{"compound": "tetragonal SrGaI₅", "space_group": "I4̄", "method": "HSE06", "calculated band gap [eV]": 3.18}
{"compound": "3R-niobium disulfide", "system": "2D sheet, 1 monolayer", "method": "PBE+D3(BJ)", "cleaving energy [J m⁻²]": 0.55}
{"compound": "CaF2", "space_group": "Fm-3m", "system": "-1.5% biaxial strain in the (001) plane", "method": "PBEsol", "m_e* [mₑ]": 0.55}
{"compound": "tetragonal beryllium metaphosphate (BeP₂O₆)", "space_group": "P4₃2₁2", "method": "r²SCAN+rVV10", "crystallographic density D_x [g/cc]": 2.67, "decomposition energy (negative if stable) [meV/atom]": 21, "cohesive energy per atom [eV/atom]": 5.64}
{"compound": "tetragonal MnNbSbO₆", "space_group": "P4₂nm", "method": "r²SCAN+U", "cell volume per atom [A^3/atom]": 11.8}
{"compound": "rhombohedral potassium nitride (K₃N)", "space_group": "R3̄c", "system": "nonmagnetic calculation", "method": "r²SCAN", "crystallographic density D_x [g/cc]": 1.13, "cohesive energy per atom [eV/atom]": 1.36, "DOS at the Fermi level [per eV per atom]": 0.598}
{"compound": "omega-phase titanium", "expt.": "Ti (P63/mmc): Debye temperature = 420 K (compiled low-temperature limit)", "method": "PET-OMAD-S (machine-learned potential)", "elastic Debye temperature θ_D [K]": 426.7}
{"compound": "hexagonal YMgSi", "space_group": "P6̄2m", "method": "r²SCAN", "enthalpy of formation [eV/atom]": -0.56}
{"compound": "LiLaI2", "space_group": "P-6m2", "method": "r²SCAN+rVV10", "transport spin polarization (negative if minority spins dominate) [%]": 0.0}
{"compound": "fluorite-type cobalt disilicide", "space_group": "Fm3̄m", "system": "+1% uniaxial strain parallel to [111]", "method": "GFN1-xTB (tight binding)", "remark": "without LO-TO splitting", "maximum zone-center phonon frequency (no LO-TO splitting) [1/cm]": 335}
{"compound": "zirconium disulfide (ZrS₂)", "system": "2D sheet, bilayer, 180° twist, S above subsurface S", "method": "MACE-MPA-0+D3(BJ) (machine-learned potential)", "interlayer binding energy of the bilayer [J m⁻²]": 0.390}
{"compound": "orthorhombic CsLiTiSe₃", "space_group": "Cmcm", "system": "nonmagnetic calculation", "method": "r²SCAN+rVV10", "enthalpy of formation [eV/atom]": -1.38}
{"compound": "tetragonal calcium hydride bromide (CaHBr)", "space_group": "P4/nmm", "method": "PBE", "magnetization M [μ_B/atom]": 0.00}
{"compound": "orthorhombic NaGaBr₂Cl₂", "space_group": "Cmcm", "method": "HSE06", "calculated E_g^dir [eV]": 5.21}
{"compound": "orthorhombic MoRuAl₄", "space_group": "Cmmm", "system": "(100) surface plane, 6.8 Å thick film", "method": "PBE", "work function Φ [eV]": 4.36}
{"compound": "zincblende lithium chloride", "expt.": "LiCl (phase not stated): formation enthalpy = -409 kJ/mol, or -2.12 eV/atom (standard enthalpy)", "method": "PBE", "enthalpy of formation [eV/atom]": -1.87}
{"compound": "cubic Ba₂ScVO₆", "space_group": "Fm3̄m", "method": "r²SCAN+rVV10", "magnetization M [μ_B/atom]": 0.00}
{"compound": "tetragonal NbTa₂VC₄", "space_group": "P4/mmm", "method": "MACE-MPA-0 (machine-learned potential)", "lowest q = 0 optical phonon frequency ν_opt (minus sign if imaginary) [1/cm]": 117.4}
{"compound": "rhombohedral BiSbSe₃", "space_group": "R3m", "system": "2D sheet, 2-layer", "method": "PBE+D3(BJ)", "cleaving energy [J m⁻²]": 0.42}
{"compound": "orthorhombic Sr₂Mn₂O₅", "space_group": "Pbam", "expt.": "Néel temperature = 375 K (by neutron diffraction, on a powder)", "method": "r²SCAN+U fit to orders, Monte Carlo", "T_N (fit to magnetic configurations) [K]": 336}
{"compound": "tetragonal ZrTi₂NbN₄", "space_group": "P4mm", "method": "revPBE", "DOS within ~0.2 eV of E_F [states/eV per atom]": 0.431}
{"compound": "Ga2PAs", "space_group": "Pmn21", "system": "-1% biaxial strain in the (001) plane", "method": "PET-OMat-S (machine-learned potential)", "total energy per atom referenced to zero strain [meV/atom]": 1.611, "⟨σ_∥⟩ (tension positive) [GPa]": -1.177}
{"compound": "rock-salt CaSe", "space_group": "Fm-3m", "system": "+0.75% uniaxial strain along [001]", "expt.": "unstrained CaSe (NaCl structure, Fm-3m): smallest direct gap = 4.9 eV (2 K, at X)", "method": "HSE06", "calculated smallest direct gap [eV]": 4.086}
{"compound": "delafossite CuGaO2", "space_group": "R-3m", "system": "+2.4% biaxial strain in the (0001) plane", "method": "PBEsol", "lowest q = 0 optical phonon frequency ν_opt (minus sign if imaginary) [1/cm]": 129.9, "average κ_L at 300 K [W/m·K]": 20.57, "phonon thermal conductivity perpendicular to the c-axis at 300 K [W/m·K]": 14.71}
{"compound": "monoclinic BeIn₂I₄", "space_group": "P2₁", "method": "r²SCAN+rVV10", "cell volume per atom [A^3/atom]": 36.1}
{"compound": "orthorhombic antimony selenoiodide (SbSeI)", "space_group": "Pnma", "expt.": "volume = 31.15 Å³/atom (diffraction)", "method": "r²SCAN+D4", "cell volume per atom [A^3/atom]": 32.5}
{"compound": "MgH(BH4)", "space_group": "P212121", "method": "r²SCAN", "crystallographic density D_x [g/cc]": 0.70, "decomposition energy (negative if stable) [meV/atom]": 26, "cohesive energy per atom [eV/atom]": 3.03}
{"compound": "NbO2", "space_group": "P63/mmc", "system": "no spin", "expt.": "NbO2 (I41/a): volume = 11.69 Å³/atom (diffraction)", "method": "r²SCAN", "cell volume per atom [A^3/atom]": 12.6}
{"compound": "tetragonal Na₂SrSiS₄", "space_group": "P4̄2₁m", "method": "PBEsol", "cell volume per atom [A^3/atom]": 27.2}
{"compound": "monoclinic calcium cyanamide (CaCN₂)", "space_group": "C2/m", "expt.": "CaCN2 (trigonal, R-3m): density = 2.29 g/cm³ (293 K)", "method": "PBEsol", "cell parameter a [Å]": 6.343, "b-axis length [Å]": 3.662, "c lattice constant [Å]": 5.363, "crystallographic density D_x [g/cc]": 2.325, "average nearest-neighbor distance [Å]": 1.537, "Ca–neighbour distance averaged over the 6 closest atoms [Å]": 2.445}
{"compound": "tetragonal Tl₃ICl₂", "space_group": "P4/mmm", "system": "(110) surface plane", "method": "r²SCAN+rVV10", "surface ionization energy (IE) calculated with a semilocal XC functional [eV]": 5.64, "E_vac − E_CBM (semilocal DFT) [eV]": 3.55}
{"compound": "rhombohedral sodium indate (NaInO₂)", "space_group": "R3̄m", "method": "HSE06", "enthalpy of formation [eV/atom]": -1.68}